DFT results

GGA-PBEsol run on L21 ScAu₂Al (remark: without LO-TO splitting) finished: ω_max(Γ) = 238 cm-1
GGA-PBE run on GeHf₂O₆ (C222) (remark: without LO-TO splitting) finished: ω_max(Γ) = 953 cm-1
r2SCAN+rVV10 run on ordered K₀.₅Na₀.₅Te (P6₃/mmc) (remark: without LO-TO splitting) finished: ω_max(Γ) = 186 cm-1
GGA-PBEsol run on YScAl2N4 (R-3m) (remark: without LO-TO splitting) finished: ω_max(Γ) = 710 cm-1
PBE+D3 run on hcp Mg, (0001) biaxial strain, ε = +0.5% (remark: without LO-TO splitting) finished: ω_max(Γ) = 261 cm-1; vs lab value: unstrained Mg (hcp, P63/mmc): highest zone-centre phonon = 7.23 THz, or 241 cm⁻¹ (290 K, Γ3+ mode, from force-constant fit to measured phonon data)
SevenNet-0 (machine-learned potential) run on white tin (Sn), (001) biaxial strain, ε = +3% (remark: without LO-TO splitting) finished: ω_max(Γ) = 68 cm-1; vs lab value: unstrained Sn (β-Sn, I41/amd): highest zone-centre phonon = 132.5 cm⁻¹ (Γ5 mode, neutron scattering)
GGA-PBEsol run on Ti₂NbMoN₄ (Cmmm) (remark: without LO-TO splitting) finished: ω_max(Γ) = 612 cm-1
RPBE run on C (Fd-3m), ε_[001] = +1.6%, uniaxial (remark: without LO-TO splitting) finished: ω_max(Γ) = 1267 cm-1; vs lab value: unstrained C (diamond, Fd-3m): highest zone-centre phonon = 1333 cm⁻¹ (single crystal, confocal micro-Raman)
GGA-PBEsol run on TaAl (P-3m1) (remark: without LO-TO splitting) finished: ω_max(Γ) = 342 cm-1
DFT-LDA run on ordered Mg₀.₅Zn₀.₅O (R3m) (remark: without LO-TO splitting) finished: ω_max(Γ) = 568 cm-1
GGA-PBEsol run on Rb₂SiF₆ (Fm-3m) (remark: without LO-TO splitting) finished: ω_max(Γ) = 718 cm-1; vs lab value: highest zone-centre phonon = 732 cm⁻¹ (powder, infrared absorption in Nujol mull)
PET-OMAD-S (machine-learned potential) run on pyrite-type RhSe2 (Pa-3) (remark: without LO-TO splitting) finished: ω_max(Γ) = 220 cm-1
GGA-PBEsol run on NaNbSe₂ (P6₃/mmc) (remark: without LO-TO splitting) finished: ω_max(Γ) = 315 cm-1
GGA-PBEsol run on hcp Ru (P63/mmc), at 3 GPa (remark: without LO-TO splitting) finished: ω_max(Γ) = 274 cm-1
r²SCAN run on AlB2-type ScB2 (P6/mmm) (remark: without LO-TO splitting) finished: ω_max(Γ) = 759 cm-1
SevenNet-0 (machine-learned potential) run on TaAgCuAl (P4mm) (remark: doubtful: it relaxed to a cell whose proportions differ from the given one's by over 8%; without LO-TO splitting) finished: ω_max(Γ) = 358 cm-1
r²SCAN run on NaAlF4 (Pnc2) (remark: without LO-TO splitting) finished: ω_max(Γ) = 744 cm-1
GGA-PBEsol run on NbWMo₂ (Fm-3m) (remark: without LO-TO splitting) finished: ω_max(Γ) = 250 cm-1
PET-OMAD-S (machine-learned potential) run on NbP (I4₁md) (remark: without LO-TO splitting) finished: ω_max(Γ) = 372 cm-1; vs lab value: highest zone-centre phonon = 391 cm⁻¹ (single crystal, Raman at room temperature)
GGA-PBEsol run on ceria (CeO₂) (Fm-3m), (001) biaxial strain, ε = +2% (remark: without LO-TO splitting) finished: ω_max(Γ) = 446 cm-1; vs lab value: unstrained CeO2 (cubic fluorite, Fm-3m): highest zone-centre phonon = 462 cm⁻¹ (powder, Raman spectroscopy)
r²SCAN run on NaBaPtH₅ (Imm2) (remark: without LO-TO splitting) finished: ω_max(Γ) = 2065 cm-1
GGA-PBEsol run on LiBGeO₄ (I-4), (001) biaxial strain, ε = +1.6% (remark: without LO-TO splitting) finished: ω_max(Γ) = 919 cm-1
PET-OMat-S (machine-learned potential) run on α-LiAlO₂ (R-3m) (remark: without LO-TO splitting) finished: ω_max(Γ) = 698 cm-1
r2SCAN+rVV10 run on Cd₂Cl₃ (C2/m) (remark: without LO-TO splitting) finished: ω_max(Γ) = 235 cm-1